Simulation summary

## Tb₃PmNa₄Te₈ (space group R3̄m)
HSE06 hybrid DFT results
remark: 4f levels left out
calculated band gap E_g: 1.7 eV

## C12H8Cl2N4Ni (space group P21/c)
HSE06 hybrid DFT results
calculated band gap E_g: 3.3 eV

## CaRb₃F₆ (space group P1̄)
HSE06 hybrid DFT results
calculated band gap E_g: 2.5 eV

## HfZrCS (space group P-6m2)
N12 results
calculated band gap E_g: 0.0 eV

## tetragonal lead titanium oxide, -3.6% uniaxial strain along [100]
DSH results
calculated band gap E_g: 3.7 eV

## Cd₂K₂Te₂S (space group C2/m)
HSE06 hybrid DFT results
calculated band gap E_g: 2.4 eV

## Ni₂PtGe₄ (space group R3̄m)
HISS results
calculated band gap E_g: 0.0 eV

## AgNbO₃ (silver niobium oxide) (space group Cmcm)
GW (G0W0@r2SCAN) results
calculated band gap E_g: 2.4 eV
observed: AgNbO3 (phase not stated): band gap 2.9 eV

## BeCu₂GeTe₄ (space group I4̄2m)
r2SCAN+rVV10 results
remark: without spin-orbit coupling
calculated band gap E_g: 0.0 eV

## InAuSr₂ (space group P2₁/m)
r2SCAN meta-GGA results
calculated band gap E_g: 0.0 eV

## ZrSn2S2Se4 (space group Cm), at 4 GPa
ωB97X results
calculated band gap E_g: 5.0 eV

## NbNaO₂ (space group P6₃/mmc)
r2SCANh results
calculated band gap E_g: 2.3 eV

## NbLiCs₂Se₄ (space group Fddd)
HSE06 hybrid DFT results
calculated band gap E_g: 2.7 eV

## AlAsO₄ (aluminium arsenate) (space group P2/c)
r2SCAN meta-GGA results
calculated band gap E_g: 3.5 eV

## ordered Ba₀.₅Ca₀.₅Te (space group P4/mmm)
HSE06 hybrid DFT results
calculated band gap E_g: 2.3 eV

## Ir₂Ni₃La (space group P6/mmm)
r2SCAN meta-GGA results
calculated band gap E_g: 0.0 eV

## ZnCo₃B (space group Pm3̄m)
r2SCAN meta-GGA results
calculated band gap E_g: 0.0 eV

## U₂ThCe₃N₆ (space group C2/m)
r2SCAN meta-GGA results
calculated band gap E_g: 0.0 eV

## SrNa₂GeS₄ (space group R3c), on the r2SCAN structure
r2SCANh results
calculated band gap E_g: 3.8 eV
observed: band gap 3.8 eV (powder, optical absorption edge)

## InICl₂ (space group P1̄)
HSE06 hybrid DFT results
calculated band gap E_g: 3.6 eV

## Sc4Ta2Al3C3 (space group C2/c)
r2SCAN meta-GGA results
calculated band gap E_g: 0.0 eV

## Cu4Zn3Ga2 (space group P4/mmm)
r2SCAN+rVV10 results
calculated band gap E_g: 0.0 eV

## ordered CaPtIn₁.₅Ga₀.₅ (space group Cm)
r2SCAN meta-GGA results
calculated band gap E_g: 0.0 eV

## ScSI (space group Pmmn)
DD-r2SCANH with spin-orbit coupling results
calculated band gap E_g: 2.8 eV

## HgGaCl4 (space group P-1)
GW (G0W0@r2SCAN) results
calculated band gap E_g: 5.2 eV

## Ba3SnO4 (space group Pmn21)
HSE06 hybrid DFT results
calculated band gap E_g: 2.9 eV

## Cu₂BaO₃ (space group Cmmm), +0.5% biaxial strain in the (001) plane
HSE06 hybrid DFT results
calculated band gap E_g: 0.0 eV

## WPa₂NaO₈ (space group Cmmm)
HSE06 hybrid DFT results
calculated band gap E_g: 1.2 eV

## HfTiMnFe (space group F-43m)
r2SCAN meta-GGA results
calculated band gap E_g: 0.0 eV

## RuGaO₄ (space group P4̄2₁m)
HSE06 hybrid DFT results
calculated band gap E_g: 1.4 eV

## BaAl4Te7 (space group Pmn21)
HSE06 hybrid DFT results
calculated band gap E_g: 2.2 eV

## MoHfN₂ (space group P6̄m2), at 8 GPa
DFT (PBEsol) results
calculated band gap E_g: 0.0 eV